Experimental results

[measured] Na3In2Ag (Fd-3m, Z = 16, diffraction): conventional cell volume = 2579 Å³, or 26.87 Å³ per atom
[measured] Ga3PO7 (R3m, hexagonal axes, 33 atoms per cell, single crystal, 293 K, single-crystal XRD): conventional cell volume = 364.9 Å³, or 11.06 Å³ per atom
[measured] Co2TiAl (L2_1, Fm-3m, 16 atoms per cell): conventional cell volume = 200.2 Å³, or 12.51 Å³ per atom
[measured] Ni3Th7 (D10_2, P63mc, 20 atoms per cell): conventional cell volume = 526.8 Å³, or 26.34 Å³ per atom